In experiments on PbCl2 (Pnma), the volume is 25.91 Å³/atom (diffraction). At the PBE level, cotunnite lead chloride in Pnma shows a volume of 28.2 Å³ per atom.

According to PBE, fcc lanthanum in Fm-3m (+2% (001) biaxial strain) has a density of states within about 0.2 eV of the Fermi level of 1.974 states/eV per atom, a mean Fermi velocity of 3.947 10⁵ m/s, a Drude plasma energy (mean over directions) of 5.116 eV, a Drude plasma energy (in the basal plane) of 5.125 eV, a Drude plasma energy (along c) of 5.098 eV and a resistivity times mean free path, ρλ (mean over directions) of 8.149 10⁻¹⁶ Ω m².